Simulation summary

PET-OMAD-S (machine-learned potential) run on Al3GaP2As2 (Pmm2, orthorhombic) finished: lowest zone-center optical phonon frequency (negative if imaginary) = 71.23 cm-1, average linear CTE at room temperature = 3.790 ppm/°C, Grüneisen γ(300 K) = 0.503, heat capacity at constant pressure (300 K) = 174.40 J/(mol K), entropy S at T = 298.15 K = 211.12 J/(mol K)
DFT (r2SCAN) run on TaMoW2 (Fm-3m) finished: lowest zone-center optical phonon frequency (negative if imaginary) = 170.3 cm-1, average linear CTE at room temperature = 4.617 ppm/°C, Grüneisen γ(300 K) = 1.597, heat capacity at constant pressure (300 K) = 95.72 J/(mol K), entropy S at T = 298.15 K = 126.48 J/(mol K)
DFT (r2SCAN) run on C11b Zr2Pd finished: lowest zone-center optical phonon frequency (negative if imaginary) = 117.2 cm-1, average linear CTE at room temperature = 10.19 ppm/°C, Grüneisen γ(300 K) = 1.953, heat capacity at constant pressure (300 K) = 74.70 J/(mol K), entropy S at T = 298.15 K = 118.44 J/(mol K)
DFT (r2SCAN) run on MgZr2Al (P4/mmm) finished: lowest zone-center optical phonon frequency (negative if imaginary) = 113.8 cm-1, average linear CTE at room temperature = 9.302 ppm/°C, Grüneisen γ(300 K) = 1.203, heat capacity at constant pressure (300 K) = 95.12 J/(mol K), entropy S at T = 298.15 K = 120.64 J/(mol K)
DFT (r2SCAN) run on BaSrAg2Sb2 (P-3m1) finished: lowest zone-center optical phonon frequency (negative if imaginary) = 51.83 cm-1, average linear CTE at room temperature = 14.62 ppm/°C, α⊥c(300 K) = 14.42 ppm/°C, CTE ∥ c at room temperature = 15.03 ppm/°C, Grüneisen γ(300 K) = 1.381, heat capacity at constant pressure (300 K) = 149.46 J/(mol K)
DFT (r2SCAN) run on Sc2TiB6 (P6/mmm, hexagonal) finished: lowest zone-center optical phonon frequency (negative if imaginary) = 291.8 cm-1, average linear CTE at room temperature = 5.508 ppm/°C, Grüneisen γ(300 K) = 1.286, heat capacity at constant pressure (300 K) = 142.29 J/(mol K), entropy S at T = 298.15 K = 94.32 J/(mol K)
PET-OMAD-S (machine-learned potential) run on marcasite FeS2, at 8 gigapascals finished: lowest zone-center optical phonon frequency (negative if imaginary) = 203.0 cm-1, average linear CTE at room temperature = 6.363 ppm/°C, Grüneisen γ(300 K) = 1.351, heat capacity at constant pressure (300 K) = 60.00 J/(mol K), entropy S at T = 298.15 K = 49.08 J/(mol K); vs expt.: FeS2 (Pa-3) at ambient pressure: linear thermal expansion coefficient 12.5 10⁻⁶/K (powder, 298 to 773 K, neutron diffraction), Grüneisen parameter 1.47 (derived from expansion, compressibility and heat capacity); FeS2 (marcasite, Pnnm) at ambient pressure: heat capacity 62 J/(mol K), standard entropy 53.87 J/(mol K) (298 K)
DFT (r2SCAN) run on Sc4AsTe3 (Cmmm) finished: lowest zone-center optical phonon frequency (negative if imaginary) = 58.65 cm-1, average linear CTE at room temperature = 13.06 ppm/°C, Grüneisen γ(300 K) = 1.683, heat capacity at constant pressure (300 K) = 197.12 J/(mol K), entropy S at T = 298.15 K = 291.68 J/(mol K)
DFT-PBEsol run on CuIn3As2Se2 (P-4m2, tetragonal) finished: lowest zone-center optical phonon frequency (negative if imaginary) = 40.85 cm-1, average linear CTE at room temperature = 6.488 ppm/°C, Grüneisen γ(300 K) = 0.750, heat capacity at constant pressure (300 K) = 191.68 J/(mol K), entropy S at T = 298.15 K = 316.96 J/(mol K)
DFT (r2SCAN) run on InAl5N6 (R3) finished: lowest zone-center optical phonon frequency (negative if imaginary) = 159.8 cm-1, average linear CTE at room temperature = 3.079 ppm/°C, Grüneisen γ(300 K) = 0.777, heat capacity at constant pressure (300 K) = 189.6 J/(mol K), entropy S at T = 298.15 K = 141.0 J/(mol K)
DFT-PBEsol run on GaAlSb2 (P-4m2, tetragonal) finished: lowest zone-center optical phonon frequency (negative if imaginary) = 56.21 cm-1, average linear CTE at room temperature = 5.089 ppm/°C, Grüneisen γ(300 K) = 0.604, heat capacity at constant pressure (300 K) = 93.40 J/(mol K), entropy S at T = 298.15 K = 144.32 J/(mol K)
DFT-PBEsol run on SrN2 (I4/mmm, tetragonal) finished: lowest zone-center optical phonon frequency (negative if imaginary) = 245.3 cm-1, average linear CTE at room temperature = 17.14 ppm/°C, α⊥c(300 K) = 21.23 ppm/°C, CTE ∥ c at room temperature = 8.937 ppm/°C, Grüneisen γ(300 K) = 1.702, heat capacity at constant pressure (300 K) = 62.49 J/(mol K)
DFT (r2SCAN) run on MgYPdAg (F-43m, cubic) finished: lowest zone-center optical phonon frequency (negative if imaginary) = 70.01 cm-1, average linear CTE at room temperature = 17.33 ppm/°C, Grüneisen γ(300 K) = 2.123, heat capacity at constant pressure (300 K) = 101.12 J/(mol K), entropy S at T = 298.15 K = 172.12 J/(mol K)
PET-OMAD-S (machine-learned potential) run on HfNiGe (Pnma, orthorhombic) finished: lowest zone-center optical phonon frequency (negative if imaginary) = 81.10 cm-1, average linear CTE at room temperature = 8.864 ppm/°C, Grüneisen γ(300 K) = 1.620, heat capacity at constant pressure (300 K) = 71.31 J/(mol K), entropy S at T = 298.15 K = 98.49 J/(mol K)
DFT (r2SCAN) run on B2PSb (I-42d) finished: lowest zone-center optical phonon frequency (negative if imaginary) = 163.1 cm-1, average linear CTE at room temperature = 3.771 ppm/°C, α⊥c(300 K) = 3.891 ppm/°C, CTE ∥ c at room temperature = 3.531 ppm/°C, Grüneisen γ(300 K) = 0.796, heat capacity at constant pressure (300 K) = 67.00 J/(mol K)
PET-OMAD-S (machine-learned potential) run on ZrGeO4 (I41/a), at 5 GPa finished: lowest zone-center optical phonon frequency (negative if imaginary) = 160.0 cm-1, average linear CTE at room temperature = 4.134 ppm/°C, Grüneisen γ(300 K) = 1.012, heat capacity at constant pressure (300 K) = 107.70 J/(mol K), entropy S at T = 298.15 K = 94.68 J/(mol K)
DFT-PBEsol run on Ba2TiSnO6 (Amm2, orthorhombic) finished: lowest zone-center optical phonon frequency (negative if imaginary) = 95.22 cm-1, average linear CTE at room temperature = 8.506 ppm/°C, Grüneisen γ(300 K) = 1.353, heat capacity at constant pressure (300 K) = 206.9 J/(mol K), entropy S at T = 298.15 K = 233.8 J/(mol K)
DFT-PBEsol run on InBPAs (Pmm2, orthorhombic) finished: lowest zone-center optical phonon frequency (negative if imaginary) = 78.81 cm-1, average linear CTE at room temperature = 4.303 ppm/°C, Grüneisen γ(300 K) = 0.607, heat capacity at constant pressure (300 K) = 84.68 J/(mol K), entropy S at T = 298.15 K = 103.20 J/(mol K)
DFT (r2SCAN) run on Al2B3P5 (Imm2, orthorhombic) finished: lowest zone-center optical phonon frequency (negative if imaginary) = 123.0 cm-1, average linear CTE at room temperature = 3.117 ppm/°C, Grüneisen γ(300 K) = 0.585, heat capacity at constant pressure (300 K) = 175.1 J/(mol K), entropy S at T = 298.15 K = 145.4 J/(mol K)
DFT-PBEsol run on AgMg2GaSe4 (I-42m, tetragonal) finished: lowest zone-center optical phonon frequency (negative if imaginary) = 42.53 cm-1, mean electronic dielectric constant ε∞ = 6.502, average linear CTE at room temperature = 4.211 ppm/°C, Grüneisen γ(300 K) = 0.436, heat capacity at constant pressure (300 K) = 187.36 J/(mol K), entropy S at T = 298.15 K = 297.60 J/(mol K)
PET-OMAD-S (machine-learned potential) run on α-NaFeO2-type SrHfN2 (R-3m, rhombohedral) finished: lowest zone-center optical phonon frequency (negative if imaginary) = 97.74 cm-1, average linear CTE at room temperature = 10.03 ppm/°C, α⊥c(300 K) = 6.504 ppm/°C, CTE ∥ c at room temperature = 17.07 ppm/°C, Grüneisen γ(300 K) = 1.990, heat capacity at constant pressure (300 K) = 83.88 J/(mol K)
DFT (r2SCAN) run on Mo3Pb (Pm-3n) finished: lowest zone-center optical phonon frequency (negative if imaginary) = 70.65 cm-1, average linear CTE at room temperature = 7.480 ppm/°C, Grüneisen γ(300 K) = 2.106, heat capacity at constant pressure (300 K) = 97.60 J/(mol K), entropy S at T = 298.15 K = 135.64 J/(mol K)
PET-OMAD-S (machine-learned potential) run on YSc4AlN6 (P-3m1) finished: lowest zone-center optical phonon frequency (negative if imaginary) = 104.4 cm-1, average linear CTE at room temperature = 8.592 ppm/°C, Grüneisen γ(300 K) = 1.774, heat capacity at constant pressure (300 K) = 233.5 J/(mol K), entropy S at T = 298.15 K = 203.9 J/(mol K)
DFT-PBEsol run on WB4 (P6_3/mmc, hexagonal) finished: lowest zone-center optical phonon frequency (negative if imaginary) = 94.51 cm-1, average linear CTE at room temperature = 4.008 ppm/°C, Grüneisen γ(300 K) = 1.242, heat capacity at constant pressure (300 K) = 71.90 J/(mol K), entropy S at T = 298.15 K = 54.40 J/(mol K)
DFT (r2SCAN) run on Mg2CuGaS4 (I-42m) finished: lowest zone-center optical phonon frequency (negative if imaginary) = 89.64 cm-1, average linear CTE at room temperature = 6.815 ppm/°C, Grüneisen γ(300 K) = 0.805, heat capacity at constant pressure (300 K) = 177.52 J/(mol K), entropy S at T = 298.15 K = 221.36 J/(mol K)
PET-OMAD-S (machine-learned potential) run on YVO4 (P4/nbm) finished: lowest zone-center optical phonon frequency (negative if imaginary) = 121.8 cm-1, average linear CTE at room temperature = 6.956 ppm/°C, Grüneisen γ(300 K) = 1.129, heat capacity at constant pressure (300 K) = 113.16 J/(mol K), entropy S at T = 298.15 K = 110.22 J/(mol K); vs expt.: YVO4 (I41/amd): linear thermal expansion coefficient 7.3 10⁻⁶/K; YVO4 (zircon, I41/amd): heat capacity 115 J/(mol K) (298 K)
PET-OMAD-S (machine-learned potential) run on ScNb2B6 (P6/mmm, hexagonal) finished: lowest zone-center optical phonon frequency (negative if imaginary) = 221.8 cm-1, average linear CTE at room temperature = 5.579 ppm/°C, Grüneisen γ(300 K) = 1.343, heat capacity at constant pressure (300 K) = 145.62 J/(mol K), entropy S at T = 298.15 K = 107.64 J/(mol K)
DFT-PBEsol run on Al3InP2As2 (Pmm2, orthorhombic) finished: lowest zone-center optical phonon frequency (negative if imaginary) = 60.14 cm-1, average linear CTE at room temperature = 3.525 ppm/°C, Grüneisen γ(300 K) = 0.495, heat capacity at constant pressure (300 K) = 175.36 J/(mol K), entropy S at T = 298.15 K = 218.72 J/(mol K)
DFT (r2SCAN) run on Al5P4As (I-4m2, tetragonal) finished: lowest zone-center optical phonon frequency (negative if imaginary) = 92.54 cm-1, average linear CTE at room temperature = 3.127 ppm/°C, Grüneisen γ(300 K) = 0.502, heat capacity at constant pressure (300 K) = 207.7 J/(mol K), entropy S at T = 298.15 K = 221.1 J/(mol K)
PET-OMAD-S (machine-learned potential) run on SrAl2H2 (P-3m1, trigonal) finished: lowest zone-center optical phonon frequency (negative if imaginary) = 138.3 cm-1, average linear CTE at room temperature = 22.64 ppm/°C, Grüneisen γ(300 K) = 1.423, heat capacity at constant pressure (300 K) = 88.50 J/(mol K), entropy S at T = 298.15 K = 103.45 J/(mol K)
PET-OMAD-S (machine-learned potential) run on magnesite (MgCO3) (R-3c, rhombohedral), at 10 gigapascals finished: lowest zone-center optical phonon frequency (negative if imaginary) = 226.3 cm-1, average linear CTE at room temperature = 5.687 ppm/°C, Grüneisen γ(300 K) = 0.937, heat capacity at constant pressure (300 K) = 72.70 J/(mol K), entropy S at T = 298.15 K = 58.40 J/(mol K); vs expt.: MgCO3 (R-3c) at ambient pressure: Grüneisen parameter 1.35 (single crystal, 298 K, thermodynamic, with Hill average bulk modulus), heat capacity 75.52 J/(mol K) (298 K); MgCO3 (calcite, R-3c) at ambient pressure: linear thermal expansion coefficient 11 10⁻⁶/K; MgCO3 (trigonal, R-3c) at ambient pressure: standard entropy 66 J/(mol K)
DFT-PBEsol run on TiAl (Pnma, orthorhombic) finished: lowest zone-center optical phonon frequency (negative if imaginary) = 152.5 cm-1, average linear CTE at room temperature = 9.221 ppm/°C, Grüneisen γ(300 K) = 1.420, heat capacity at constant pressure (300 K) = 45.46 J/(mol K), entropy S at T = 298.15 K = 47.06 J/(mol K); vs expt.: TiAl (L1_0, P4/mmm): linear thermal expansion coefficient 11 10⁻⁶/K; TiAl (P4/mmm): heat capacity 49.24 J/(mol K) (298 K), standard entropy 52.3 J/(mol K) (298 K)